First-principles data

Within r2SCAN, strontium magnesium oxide (SrMg3O4) in #221 is found to have a volume per atom of 11.9 Å³/atom.
mercury dichloride in #62 (under biaxial strain of +4.5% in the (100) plane) was studied in rev-vdW-DF2 (remark: doubtful: two programs disagree under rev-vdW-DF2), where its volume per atom equals 29.2 Å³/atom. As measured, unstrained HgCl2 (Pnma) has a volume of 27.37 Å³/atom (diffraction).